DFT results

Calculations on a vacant O site (Va_O) in In2 O5 P1 [P1̄, #2] (on the 2i (0.26, 0.99, 0.04) site) with r2SCAN with HSE06 band edges (remark: further charges may be stable) yield a (+2/0) level relative to the valence band maximum of 1.87 eV and a (+2/0) level's depth below the conduction band minimum of 1.47 eV.
With G0W0 from r2SCAN, we obtain for ordered Mg₀.₂₅Zn₀.₇₅Te [I4̄2m, #121] (start: r²SCAN) a minimum direct band gap Eg (G0W0 on r2SCAN) of 2.84 eV and a ΔEg (direct minus fundamental, G0W0 from r²SCAN) of 0.00 eV. Experimentally, Mg0.25Zn0.75Te (alloy, F-43m) has a band gap of 2.4 eV (UV-vis-NIR transmittance).
With GGA-PBEsol, we obtain for Nb5 Se4 [I4/m, #87] an E_form of -0.8 eV/atom.
With HSE06 hybrid DFT, we obtain for Mn3TiS6 [R3] a calculated band gap in one spin channel of 2.14 eV.
Calculations on lanthanum diselenide (LaSe₂) [P4/nmm, #129] with r2SCAN+rVV10 yield a CIELAB lightness L* of 53, a color coordinate a* of 24, a color parameter b* of 0.00 and a C* (CIELAB color) of 24.
With r2SCAN meta-GGA, we obtain for Ge1 Mn3 Pd4 [I4/mmm, #139] a mean imaginary part of the interband dielectric function from 800 to 2500 nm of 39.
With r2SCAN meta-GGA, we obtain for GaTaO4 [Cmmm] (no spin) a ρ of 8.01 g/cm³ and a cohesive energy Ec of 6.35 eV/atom.
Calculations on Bi3 Nb1 O9 Zr1 [P2₁, #4] with r2SCAN meta-GGA yield an elastic stiffness constant C11 of 155 GPa, an elastic stiffness constant C12 of 28.7 GPa, an elastic stiffness constant C13 of 47.1 GPa, an elastic stiffness constant C22 of 143 GPa, an elastic stiffness constant C23 of 33.4 GPa and an elastic stiffness constant C33 of 106 GPa.
With GGA-PBEsol, we obtain for ordered Zr₀.₅Ti₀.₅V₂ [F4̄3m, #216] a ρ of 6.264 g/cm³, a nearest-neighbor distance averaged over all atoms of 2.668 Å, an a of 7.137 Å and a mean Ti-site bond distance (CN = 16) of 2.992 Å.
Calculations on amorphous Tm0.6B0.4O1.5 on Si with r2SCAN meta-GGA (remark: a learned potential made the glass; this method failed its lab check) yield a dielectric layer mass density of 6.753 g/cm³ and an ε_inf (insulator) of 3.175.
Calculations on In1 Mo4 O6 [P4/mbm, #127] with r2SCAN+U yield a 5s orbital population per In atom (occupied states) of 1.2, a mean energy of the filled indium 5s states measured from the Fermi level of -3.82 eV, a 5p orbital population per In atom (occupied states) of 1.0, a mean energy of the filled indium 5p states measured from the Fermi level of -3.29 eV, a 4d orbital population per Mo atom (occupied states) of 4.2 and a mean energy of the filled molybdenum 4d states measured from the Fermi level of -3.90 eV.
With r2SCAN meta-GGA, we obtain for In1 O6 Ru1 Zn2 [C2/c, #15] a 3d orbital population per Zn atom (occupied states) of 9.9, an occupied Zn 3d band center relative to the valence band maximum of -5.08 eV, a 5s orbital population per In atom (occupied states) of 0.5, an occupied In 5s band center relative to the valence band maximum of -5.48 eV, a 5p orbital population per In atom (occupied states) of 0.7 and an occupied In 5p band center relative to the valence band maximum of -4.19 eV.